DFT results

crystal & symmetry & system & method & average volume per atom [Å3/atom] & observed \\
\hline
wurtzite MgSe & P6_3mc & - & MACE-MPA-0 (machine-learned potential) & 27 & - \\
TiP-type ZrAs & P6_3/mmc & 16 GPa & PET-OMat-S (machine-learned potential) & 18 & ZrAs (P63/mmc) at ambient pressure: volume 20.16 Å³/atom (diffraction) \\
zinc blende GaP & - & -1% biaxial strain parallel to (001) & GFN1-xTB (tight binding) & 22 & unstrained GaP (F-43m): volume 20.24 Å³/atom (diffraction) \\
Ba(OH)2 & I4mm & - & r²SCAN+rVV10 & 14 & Ba(OH)2 (P21/c): volume 12.54 Å³/atom (295 K, diffraction) \\